Computed values

Zr2Pd3Pt3 in Pmmm | DFT-r2SCAN (remark: metallic, and in good metals electrons carry most of the heat) | B/G: 2.17 | longitudinal elastic wave velocity (vl): 4.96 km s⁻¹ | shear sound velocity: 2.65 km s⁻¹ | average acoustic velocity: 2.96 km s⁻¹ | Debye temperature (ΘD): 349 K | minimum phonon thermal conductivity: 0.90 W/m-K
zircon-type hafnium(IV) silicate, complex of O-site F and a vacant Si site | DFT-HSE06 (remark: F_O–v_Si can rearrange into a lower defect; v_Si(-4) may not be converged; v_Si can rearrange into a lower defect) | association energy for F_O^1+ + Va_Si^4- → (F_O–Va_Si)^3- (isolated defects minus complex): 3.42 eV
MgRuSn2 in Cmcm | DFT-r2SCAN | absolute value of the spin moment μS at the Ru site (SOC included): 0.22 μ_B
glassy germanium-tellurium-selenium-sulfur (48 at.% Ge, 21 at.% Te, 23 at.% Se and 8 at.% S) | r²SCAN with HSE06's shift (remark: a learned potential made the glass; this method failed a lab check: Tauc gap, between like materials) | theoretical Tauc band gap: 0.657 eV
KCoCrSe3 in P21/m | DFT-r2SCAN | elastic modulus c46: 1.9 GPa
Rh2CrSb in I4/mmm | DFT-r2SCAN | lightness (L*): 81 | CIELAB a*: 2 | b* (CIELAB color): 6 | chroma (C*ab): 6
SrAg2ZnSn in Imm2 | DFT-r2SCAN | elastic modulus c11: 90.1 GPa | elastic modulus c12: 25.4 GPa | elastic modulus c13: 54.6 GPa | elastic modulus c22: 95.9 GPa | elastic modulus c23: 51.8 GPa | elastic modulus c33: 82.5 GPa
YCrO4F in P21/c | DFT-r2SCAN | incompressibility: 91 GPa
CdSc2Zr in P4/mmm | DFT-r2SCAN | near-Fermi-level density of states (DOS, window half-width ≈ 0.2 eV): 0.957 states/eV per atom
HgInPSe in R3m | DFT-HSE06 | theoretical minimum direct energy gap: 0.64 eV
Sr2Pt2Zn15 in R-3m | DFT-r2SCAN | reflectivity (450 nm): 62 % | reflectivity (550 nm): 67 % | reflectivity (633 nm): 70 % | reflectivity (650 nm): 72 %
TaVC2 in R-3m | linear response in PBEsol | electron-phonon coupling constant λ: 0.75
L12 FePd3 in Pm-3m | DFT-r2SCAN | near-Fermi-level density of states (DOS, window half-width ≈ 0.4 eV): 0.748 states/eV per atom | DOS spin polarization near EF: -45.63 % | largest local spin magnetic moment μ_spin: 3.481 μ_B [measured: ordered moment 2.73 μB (Cu3Au type, for Fe, 300 K, neutron diffraction and magnetization)]
Co0.492Rh0.508 in Fm-3m, randomly mixed alloy | DFT-r2SCAN | average NN distance d(Co–Co): 2.58 Å | mean first-shell distance R for Co–Rh pairs: 2.61 Å | average NN distance d(Rh–Rh): 2.66 Å
YCr2MoO6 in R3 | r²SCAN+U shifted to the HSE06 gap | long-wavelength index of refraction: 2.22 | ε_inf: 4.93 | optical constant n at 589 nm: 2.30 | zero-frequency electronic birefringence Δn(0): 0.019 | birefringence (λ = 589 nm): 0.017 | photon energy hν at the 1 per micron onset of direct absorption: 3.58 eV
glassy Si26.8Ca12.6O49.7N10.9 | r²SCAN+rVV10 (remark: a learned potential made the glass) | mean Z*_Ca: 2.38 e | mean Z*_N: -2.10 e | mean Z*_O: -1.81 e | mean Z*_Si: 3.10 e
PtCoO2 on AlN(10-10) | r²SCAN with HSE06 band edges (remark: this method failed its lab check) | ΦBn: 4.21 eV | ΦBp: 1.40 eV
Sn3Si7 in I-4m2 | MACE-MPA-0 (machine-learned potential) | formation energy per atom: 0.1 eV per atom
ScRh4ZnIn2 in P4/mmm | DFT-r2SCAN | first-neighbor distance r(Rh–In): 2.70 Å | first-neighbor distance r(Rh–Zn): 2.70 Å | first-neighbor distance r(Sc–Rh): 2.76 Å
Cu4Ge in Imma | DFT-r2SCAN | density of states at the Fermi level: 0.29 per eV per atom
Sn2PtTe6 in P-3m1 | r²SCAN+rVV10 | wavenumber of the lowest-lying optical phonon at the Brillouin zone centre (negative if imaginary): 19.00 cm-1
Rh5AgZn6 in Immm | DFT-r2SCAN | elastic modulus c44: 103 GPa | elastic modulus c55: 47.6 GPa | elastic modulus c66: 102 GPa
K2Tb2US6 in C2/m | r²SCAN+rVV10 | total magnetic moment μ_tot excluding 4f electrons: 0.00 μB per formula unit
RbBa4Sb3O in I4/mcm | HSE06 + SOC | intrinsic Saa(900 K): -412 μV/K | Seebeck coefficient along c at zero doping and T = 900 K: -311 μV/K
KB5O7(OH)2 in P21/c | DFT-r2SCAN | G-modulus: 16.7 GPa | Young's modulus of elasticity: 43.4 GPa | Poisson's ratio (μ): 0.30 | mass density: 2.13 g/cc | K: 35.8 GPa | universal anisotropy index A^U: 5.0
TiMn4Co10Ga5 in R-3m | DFT-r2SCAN | average Ti Bader charge: 1.37 e | average Mn Bader charge: 0.54 e | average Co Bader charge: -0.43 e | average Ga Bader charge: 0.16 e
Pb3GeO5 in P21 | DFT-r2SCAN | Fröhlich coupling constant α for electrons: 2.72 | binding energy of the electron polaron: 116 meV | m*_pol (electron): 1.6 m₀ | hole Fröhlich parameter αh: 3.70 | binding energy E_pol of a hole polaron: 161 meV | polaron effective mass mp* (holes): 4.5 m₀
MnPd8As2 in Cm | DFT-r2SCAN | first-neighbor distance r(Pd–As): 2.47 Å | first-neighbor distance r(Mn–Pd): 2.63 Å
Mg4Pd2In3 in C2/m | DFT-r2SCAN | G-modulus: 31.5 GPa | Young's modulus of elasticity: 81.5 GPa | Poisson's ratio (μ): 0.29 | mass density: 6.01 g/cc | K: 62.8 GPa | universal anisotropy index A^U: 1.1
Yb2BeSi3 in Fmmm | DFT-r2SCAN | ħω_p: 3.39 eV | rms band velocity at the Fermi level: 3.90 ×10⁵ m/s | ρ·λ: 17.6 ×10⁻¹⁶ Ω m² | lowest Drude plasma frequency: 2.96 eV | max. plasma freq.: 3.69 eV | ρλ along the most favorable axis: 14.9 ×10⁻¹⁶ Ω m²
Rb3SmY2Se6 in C2/m | r²SCAN+rVV10 shifted to the HSE06 gap | long-wavelength index of refraction: 2.26 | ε_inf: 5.09 | optical constant n at 589 nm: 2.40 | zero-frequency electronic birefringence Δn(0): 0.103 | birefringence (λ = 589 nm): 0.143 | Abbe number: 11
YBiO3 in R3c | G0W0 with spin-orbit coupling | theoretical E_gap: 4.6 eV [measured: YBiO3 (defective fluorite-type cubic, Fm-3m): smallest direct gap 3.6 eV (film, spectroscopic ellipsometry and optical transmission)]